tetragonal sodium cadmium arsenide NaCdAs in P4/nmm / DFT-HSE06 / calculated smallest direct band-gap energy Eg,dir: 0.47 eV
orthorhombic titanium iridium boride Ti₃IrB₄ in Pmmm / DFT-r2SCAN / volume per atom: 10 A^3/atom
tetragonal zirconium vanadium hydride ZrV₂H₂ in I4̄ / DFT-PBE / calculated E_gap: 0.0 eV
Ta3NbC4 in Pm-3m / PET-OMAD-S (machine-learned potential) / E_form: -0.7 eV/atom
cubic perovskite CsHgF₃ / DFT-PBEsol / shear modulus (VRH average): 17.66 GPa / Hill Young's modulus EH: 48.14 GPa / elastic stiffness c11: 97.57 GPa / elastic stiffness c12: 39.10 GPa / elastic stiffness c44: 12.44 GPa
hexagonal Li₂Ba intermetallic in P6₃/mmc / DFT-r2SCAN / mass density: 2.36 g/cc / crystal binding energy relative to isolated atoms: 1.73 eV/atom / total DOS at the Fermi energy: 0.55 per eV per atom
monoclinic Al₃AsSe₃ in Cm / DFT-HSE06 / calculated smallest direct band-gap energy Eg,dir: 1.98 eV
Tl2Sn2S5 in C2/c / r2SCAN+rVV10 / volume per atom: 26 A^3/atom; vs experimental value: volume = 25.97 Å³/atom (diffraction)
hcp Na / DFT-PBEsol / mass density: 1.078 g/cc; vs experimental value: density = 1.009 g/cm³ (hcp, 5 K, X-ray)
In4Sb3P in P-43m / DFT-PBEsol / calculated E_gap: 0.0 eV
orthorhombic ScTeCl in Pmmn / vdW-DF3-opt2 / sliding energy barrier: 1.10 meV/Å^2 / barrier height for layer gliding (at the higher-barrier gap where there are two): 1.10 meV/Å^2
rhombohedral strontium titanium fluoride SrTiF₆ in R3̄ / DFT-HSE06 / calculated smallest direct band-gap energy Eg,dir: 7.21 eV
V2Pt in P-62m / DFT-PBE / magnetization M: 0.0 μ_B/atom
monoclinic strontium calcium iron oxide Sr₂Ca₂Fe₉O₁₇ in C2 / PBE+U / volume per atom: 13 A^3/atom
rhombohedral cesium zinc tungsten oxide Cs₂Zn₂W₃O₁₂ in R3 / DFT-r2SCAN / mass density: 5.59 g/cc / crystal binding energy relative to isolated atoms: 5.46 eV/atom
cubic RuRh₃ intermetallic in Pm3̄m / MACE-MPA-0 (machine-learned potential) / volume per atom: 14 A^3/atom